DFT-r2SCAN gives LiMgAlF6 (R3) a total magnetic moment per atom of 0.0 μB/atom. r2SCAN+rVV10 predicts that potassium hexachloroniobate(V) (P-6c2, #188) has a total magnetic moment per atom of 0.0 μB/atom. DFT-PBE gives potassium hexafluoroniobate (R3m, #160) a total magnetic moment per atom of 0.0 μB/atom. r2SCAN+rVV10 predicts that YPd3B (Pm-3m, #221) has a total magnetic moment per atom of 0.0 μB/atom. vdW-DF3-opt2 gives ThTe2I2 (C2/m, #12) a total magnetic moment per atom of 0.0 μB/atom. Experiment gives NaCrTe2 (P-3m1) a saturation moment per atom of 0.65 μB (single crystal, in a saturating field, 2 K, SQUID magnetometry). DFT-PBE predicts that NaCrTe2 (P-3m1, #164) has a total magnetic moment per atom of 0.8 μB/atom. r2SCAN+rVV10 predicts that ordered Cs2Te0.5S2.5 (P1, #1) has a total magnetic moment per atom of 0.0 μB/atom. HSE03 gives an isolated sheet of VSSe (on the lattice of MoSSe) a total magnetic moment per atom of 0.3 μB/atom. r2SCAN+rVV10 gives Zr6CCl12 (R-3) a total magnetic moment per atom of 0.0 μB/atom. DFT-r2SCAN gives GdRh6SnB2 (Fm-3m, #225) a total magnetic moment per atom of 0.6 μB/atom. DFT-r2SCAN predicts that GdNb2B2H4 (Cmmm, #65) has a total magnetic moment per atom of 0.0 μB/atom. DFT-r2SCAN gives La2Ti3Si2O13 (P1) a total magnetic moment per atom of 0.0 μB/atom.